{"compound": "B31 MnP", "method": "r²SCAN", "energy above hull [meV/atom]": 0.0, "cohesive energy [eV/atom]": 3.87, "states at Fermi level [per eV per atom]": 0.47, "unenhanced Sommerfeld coefficient [mJ/(mol K²)]": 2.22, "density [g/cm³]": 5.78, "measured": "Sommerfeld coefficient 8.3 mJ/(mol K²) (roughly), density 5.776 g/cm³ (X-ray)"}
{"compound": "CuAg3", "space_group": "P4/nmm", "method": "r²SCAN", "energy above hull [meV/atom]": 41, "cohesive energy [eV/atom]": 3.09, "states at Fermi level [per eV per atom]": 0.27, "unenhanced Sommerfeld coefficient [mJ/(mol K²)]": 2.52, "density [g/cm³]": 10.16}
{"compound": "Rb2USb3O12", "space_group": "R-3m", "method": "r²SCAN", "energy above hull [meV/atom]": 50, "cohesive energy [eV/atom]": 4.68, "states at Fermi level [per eV per atom]": 0.36, "unenhanced Sommerfeld coefficient [mJ/(mol K²)]": 15.5, "density [g/cm³]": 5.51, "formation energy with spin-orbit coupling [eV/atom]": -1.986}
{"compound": "Li(O2)4", "space_group": "P2/m", "method": "r2SCAN+rVV10", "energy above hull [meV/atom]": 51, "cohesive energy [eV/atom]": 3.06, "states at Fermi level [per eV per atom]": 0.14, "unenhanced Sommerfeld coefficient [mJ/(mol K²)]": 2.97, "density [g/cm³]": 2.14}
{"compound": "HfPd5Ge", "space_group": "P4/mmm", "method": "r²SCAN", "energy above hull [meV/atom]": 0.0, "cohesive energy [eV/atom]": 5.13, "states at Fermi level [per eV per atom]": 0.20, "unenhanced Sommerfeld coefficient [mJ/(mol K²)]": 3.22, "density [g/cm³]": 11.61, "formation energy with spin-orbit coupling [eV/atom]": -0.738}
{"compound": "Sc2Pt2Al3Ge", "space_group": "Cm", "method": "r²SCAN", "energy above hull [meV/atom]": 59, "cohesive energy [eV/atom]": 5.26, "states at Fermi level [per eV per atom]": 0.24, "unenhanced Sommerfeld coefficient [mJ/(mol K²)]": 4.48, "density [g/cm³]": 7.70, "formation energy with spin-orbit coupling [eV/atom]": -0.999}
{"compound": "NiRh3", "space_group": "Pmmm", "method": "r²SCAN", "energy above hull [meV/atom]": 36, "cohesive energy [eV/atom]": 5.21, "states at Fermi level [per eV per atom]": 1.39, "unenhanced Sommerfeld coefficient [mJ/(mol K²)]": 13.16, "density [g/cm³]": 11.67}
{"compound": "KRh2O4", "space_group": "Pm", "method": "r²SCAN", "energy above hull [meV/atom]": 30, "cohesive energy [eV/atom]": 4.46, "states at Fermi level [per eV per atom]": 0.45, "unenhanced Sommerfeld coefficient [mJ/(mol K²)]": 7.35, "density [g/cm³]": 5.10}
{"compound": "Sc4Se3S2", "space_group": "C2/m", "method": "r²SCAN", "energy above hull [meV/atom]": 37, "cohesive energy [eV/atom]": 5.31, "states at Fermi level [per eV per atom]": 0.42, "unenhanced Sommerfeld coefficient [mJ/(mol K²)]": 8.91, "density [g/cm³]": 4.12}
{"compound": "VFe4Rh", "space_group": "Cmmm", "method": "r²SCAN", "energy above hull [meV/atom]": 0.0, "cohesive energy [eV/atom]": 4.97, "states at Fermi level [per eV per atom]": 0.62, "unenhanced Sommerfeld coefficient [mJ/(mol K²)]": 8.70, "density [g/cm³]": 8.28}
{"compound": "MgNi2P", "space_group": "Cmcm", "method": "r²SCAN", "energy above hull [meV/atom]": 37, "cohesive energy [eV/atom]": 4.14, "states at Fermi level [per eV per atom]": 0.49, "unenhanced Sommerfeld coefficient [mJ/(mol K²)]": 4.64, "density [g/cm³]": 5.60}
{"compound": "Ti8Al4CO3", "space_group": "P-3m1", "method": "r²SCAN", "energy above hull [meV/atom]": 73, "cohesive energy [eV/atom]": 5.63, "states at Fermi level [per eV per atom]": 0.55, "unenhanced Sommerfeld coefficient [mJ/(mol K²)]": 21.0, "density [g/cm³]": 4.37}
{"compound": "SrCaAu2", "space_group": "Amm2", "method": "r²SCAN", "energy above hull [meV/atom]": 18, "cohesive energy [eV/atom]": 3.50, "states at Fermi level [per eV per atom]": 0.63, "unenhanced Sommerfeld coefficient [mJ/(mol K²)]": 5.96, "density [g/cm³]": 7.91, "formation energy with spin-orbit coupling [eV/atom]": -0.820}
{"compound": "Ta2NiP", "space_group": "P2_1/m", "method": "r²SCAN", "energy above hull [meV/atom]": 0.0, "cohesive energy [eV/atom]": 6.75, "states at Fermi level [per eV per atom]": 0.43, "unenhanced Sommerfeld coefficient [mJ/(mol K²)]": 4.08, "density [g/cm³]": 13.17, "formation energy with spin-orbit coupling [eV/atom]": -0.759}
{"compound": "PdCuZn6", "space_group": "C2/m", "method": "r²SCAN", "energy above hull [meV/atom]": 72, "cohesive energy [eV/atom]": 2.27, "states at Fermi level [per eV per atom]": 0.23, "unenhanced Sommerfeld coefficient [mJ/(mol K²)]": 4.32, "density [g/cm³]": 8.43}
{"compound": "CaCuSn3", "space_group": "Cmmm", "method": "r²SCAN", "energy above hull [meV/atom]": 29, "cohesive energy [eV/atom]": 3.46, "states at Fermi level [per eV per atom]": 0.30, "unenhanced Sommerfeld coefficient [mJ/(mol K²)]": 3.50, "density [g/cm³]": 6.11, "formation energy with spin-orbit coupling [eV/atom]": -0.304}
{"compound": "Mg2MnPd9", "space_group": "P4/mmm", "method": "r²SCAN", "energy above hull [meV/atom]": 7, "cohesive energy [eV/atom]": 4.06, "states at Fermi level [per eV per atom]": 0.93, "unenhanced Sommerfeld coefficient [mJ/(mol K²)]": 26.3, "density [g/cm³]": 9.75}
{"compound": "Ta4ZnGa", "space_group": "P4/mcc", "method": "r²SCAN", "energy above hull [meV/atom]": 34, "cohesive energy [eV/atom]": 6.19, "states at Fermi level [per eV per atom]": 0.57, "unenhanced Sommerfeld coefficient [mJ/(mol K²)]": 8.04, "density [g/cm³]": 14.32, "formation energy with spin-orbit coupling [eV/atom]": -0.176}
{"compound": "Sc7Ru3", "space_group": "C2/m", "method": "r²SCAN", "energy above hull [meV/atom]": 99, "cohesive energy [eV/atom]": 5.07, "states at Fermi level [per eV per atom]": 0.80, "unenhanced Sommerfeld coefficient [mJ/(mol K²)]": 18.8, "density [g/cm³]": 5.32}
{"compound": "V2SnC MAX phase", "method": "r²SCAN", "energy above hull [meV/atom]": 44, "cohesive energy [eV/atom]": 5.44, "states at Fermi level [per eV per atom]": 0.56, "unenhanced Sommerfeld coefficient [mJ/(mol K²)]": 5.24, "density [g/cm³]": 7.14, "formation energy with spin-orbit coupling [eV/atom]": -0.385}
{"compound": "La3SbTe2", "space_group": "C2/c", "method": "r2SCAN+rVV10", "energy above hull [meV/atom]": 0.0, "cohesive energy [eV/atom]": 5.18, "states at Fermi level [per eV per atom]": 0.52, "unenhanced Sommerfeld coefficient [mJ/(mol K²)]": 7.26, "density [g/cm³]": 6.44, "formation energy with spin-orbit coupling [eV/atom]": -1.764}
{"compound": "TiMoGa6", "space_group": "P4/mmm", "method": "r²SCAN", "energy above hull [meV/atom]": 35, "cohesive energy [eV/atom]": 3.67, "states at Fermi level [per eV per atom]": 0.38, "unenhanced Sommerfeld coefficient [mJ/(mol K²)]": 7.28, "density [g/cm³]": 7.73}
{"compound": "Zr7Co2Se2", "space_group": "Imm2", "method": "r²SCAN", "energy above hull [meV/atom]": 9, "cohesive energy [eV/atom]": 5.63, "states at Fermi level [per eV per atom]": 0.90, "unenhanced Sommerfeld coefficient [mJ/(mol K²)]": 23.4, "density [g/cm³]": 7.05}
{"compound": "Ba12RhAu5", "space_group": "C2/m", "method": "r2SCAN+rVV10", "energy above hull [meV/atom]": 22, "cohesive energy [eV/atom]": 3.33, "states at Fermi level [per eV per atom]": 0.76, "unenhanced Sommerfeld coefficient [mJ/(mol K²)]": 32.2, "density [g/cm³]": 5.33, "formation energy with spin-orbit coupling [eV/atom]": -0.462}
{"compound": "Rh6SiB3", "space_group": "P2_1/m", "method": "r²SCAN", "energy above hull [meV/atom]": 62, "cohesive energy [eV/atom]": 6.03, "states at Fermi level [per eV per atom]": 0.57, "unenhanced Sommerfeld coefficient [mJ/(mol K²)]": 13.5, "density [g/cm³]": 9.46}
{"compound": "ScPt2Al4", "space_group": "Pnma", "method": "r²SCAN", "energy above hull [meV/atom]": 40, "cohesive energy [eV/atom]": 5.24, "states at Fermi level [per eV per atom]": 0.44, "unenhanced Sommerfeld coefficient [mJ/(mol K²)]": 7.28, "density [g/cm³]": 7.74, "formation energy with spin-orbit coupling [eV/atom]": -0.988}
{"compound": "Sc6Cu5Al", "space_group": "Cmmm", "method": "r²SCAN", "energy above hull [meV/atom]": 10, "cohesive energy [eV/atom]": 4.24, "states at Fermi level [per eV per atom]": 0.65, "unenhanced Sommerfeld coefficient [mJ/(mol K²)]": 18.4, "density [g/cm³]": 4.88}
{"compound": "Ca3Pd8Ga", "space_group": "R3m", "method": "r²SCAN", "energy above hull [meV/atom]": 99, "cohesive energy [eV/atom]": 4.09, "states at Fermi level [per eV per atom]": 0.40, "unenhanced Sommerfeld coefficient [mJ/(mol K²)]": 11.4, "density [g/cm³]": 7.84}
{"compound": "HfFeIrGa", "space_group": "F-43m", "method": "r²SCAN", "energy above hull [meV/atom]": 151, "cohesive energy [eV/atom]": 5.79, "states at Fermi level [per eV per atom]": 0.04, "unenhanced Sommerfeld coefficient [mJ/(mol K²)]": 0.40, "density [g/cm³]": 14.05, "formation energy with spin-orbit coupling [eV/atom]": -0.542}
{"compound": "Rb2MgU2Se6", "space_group": "C2/m", "method": "r2SCAN+rVV10", "energy above hull [meV/atom]": 18, "cohesive energy [eV/atom]": 4.42, "states at Fermi level [per eV per atom]": 0.24, "unenhanced Sommerfeld coefficient [mJ/(mol K²)]": 6.2, "density [g/cm³]": 5.39, "formation energy with spin-orbit coupling [eV/atom]": -1.542}
{"compound": "HfZrCS", "space_group": "P6_3mc", "method": "r²SCAN", "energy above hull [meV/atom]": 0.0, "cohesive energy [eV/atom]": 7.18, "states at Fermi level [per eV per atom]": 0.16, "unenhanced Sommerfeld coefficient [mJ/(mol K²)]": 1.48, "density [g/cm³]": 8.58, "formation energy with spin-orbit coupling [eV/atom]": -1.522}
{"compound": "Ca3Au2Bi3", "space_group": "Cmcm", "method": "r2SCAN+rVV10", "energy above hull [meV/atom]": 96, "cohesive energy [eV/atom]": 3.47, "states at Fermi level [per eV per atom]": 0.33, "unenhanced Sommerfeld coefficient [mJ/(mol K²)]": 6.16, "density [g/cm³]": 8.63, "formation energy with spin-orbit coupling [eV/atom]": -0.722}